a Pourbaix diagram (r2SCAN, with tabulated energies of ions and oxides) run on orthorhombic PbRuLa3 in #62, pH: 7 finished: aqueous decomposition free energy ΔG_pbx at 0 V and pH 7 = 3.14 eV per atom, mole fraction of constituent elements other than O and H leached or evolved as gas at 0 V, pH 7 = 60 %, volume ratio of oxygen-containing solid products to the parent phase at pH 7 and 0 V = 0.0